For hydrogen (H), the electron affinity is 0.75 eV.

Helium (He) has no positive electron affinity: its atomic anion is unbound.

The element lithium (Li) has an electron affinity of 0.62 eV.

The electron affinity of beryllium (Be) is not positive, as its atom forms no stable anion.

In the gas phase, boron (B) has an electron affinity of 0.28 eV as a free atom.

Carbon (C) has an electron affinity of 1.26 eV.

Nitrogen (N) has no positive electron affinity: its atomic anion is unbound.

Oxygen (O) has an electron affinity of 1.46 eV.

The measured electron affinity of fluorine (F) is 3.40 eV.

The electron affinity of neon (Ne) is not positive, as its atom forms no stable anion.